Calculated properties

formula, symmetry, case, experiment, functional, remark, result
ordered Ag2Te0.5S2.5, "I4/m, #87", "(101) slab, terminated by S over Ag, S and Ag and, on the other side, terminated by Ag over S, Ag, S and Te", -, r2SCAN meta-GGA, -, mean surface energy 0.37 J/m²; mean tensile surface stress averaged over directions 0.1 N/m
In4SnSe7, Pc, -, -, r2SCAN + SOC, -, valence spin splitting 3 meV; conduction spin splitting 0.00 meV; conduction spin splitting coefficient α 0.10 eV Å
ordered W0.75Mo0.25, "Immm, #71", -, -, r2SCAN meta-GGA, -, formation energy 0.00 eV per atom
KH3Se2O6, "P2_1/c, #14", -, -, r2SCAN+rVV10, -, electron mass within layers 2.2 m_e; electron density of states mass 3.6 m_e; effective density of conduction states at 300 K 1.7e+20 per cm³; distance to the next conduction band 0.00 eV; hole mass 10 m_e; hole mass within layers 8.3 m_e
cubic Ba3SnO(100)/cubic CaO(100) interface, -, -, -, r2SCAN+rVV10, this method failed a lab check: work of separation, work of separation 0.483 J/m²
Ag2CuTaS4, Pmn21, -, -, r2SCAN meta-GGA, -, field gradient Vzz (Ta) -5.18 ×10²¹ V/m²; field gradient's asymmetry (Ta) 0.99; quadrupole coupling size (Ta) 397 MHz; highest NQR line (Ta) 76.2 MHz
C14H23NO2, "P-1, #2", -, -, r2SCAN+rVV10, -, hole mass (along a) 1.9 m_e
Bi2Ba5P, "C2/c, #15", "(001) slab, terminated by Ba over BaBi", -, r2SCAN+rVV10, -, work function 1.75 eV
CaSr5Se6, "C2/m, #12", p-type conduction, -, HSE06 + SOC, -, Seebeck coefficient at 600 K (doping 1e+18 per cm³) 588 μV/K; Seebeck coefficient at 600 K (doping 1e+19 per cm³) 391 μV/K; Seebeck coefficient at 600 K (doping 1e+20 per cm³) 203 μV/K; Seebeck coefficient at 600 K (doping 1e+21 per cm³) 73 μV/K
YNa2KSi6O15, "Imma, #74", at 300 K, -, r2SCAN meta-GGA, -, lattice thermal conductivity (a) 2.0 W/(m K); lattice thermal conductivity (b) 1.7 W/(m K); lattice thermal conductivity (c) 1.5 W/(m K)
TlAcSeS, R3m, -, -, r2SCAN+rVV10, -, volume 32.3 Å³ per atom
Zr0.1667Si0.1667O0.6667 glass, -, "O_i center, mean over sites", -, HSE06 hybrid DFT, this method missed its lab check; a learned potential made the glass; only 1 of 6 sites gave a value, vertical level above valence band (charge 0 to +1) -0.16 eV; vertical level below conduction band (charge 0 to +1) 5.77 eV; vertical level above valence band (charge -1 to 0) 0.06 eV; vertical level below conduction band (charge -1 to 0) 5.59 eV
NaAl(SO4)2, C2/m, -, -, r2SCAN meta-GGA, -, calculated band gap 6.60 eV
MnGa2Se4 (manganese selenogallate), "P-42m, #111", -, "MnGa2Se4 (low-pressure tetragonal phase, I-4): bulk modulus 44 GPa (high-pressure X-ray diffraction)", r2SCAN+rVV10, -, shear modulus 22.3 GPa; Young's modulus 57.7 GPa; Poisson ratio 0.29; density 4.93 g/cm³; hydrostatic bulk modulus 45.5 GPa; universal anisotropy index 1.3
delafossite LaCuO2, R-3m, -, volume 18.10 Å³/atom (diffraction), optB88-vdW, -, volume 18.2 Å³ per atom
AlZnSr2, "Amm2, #38", -, -, r2SCAN meta-GGA, -, interband ε2 (3 eV) 5.7; interband ε2 (5 eV) 3.2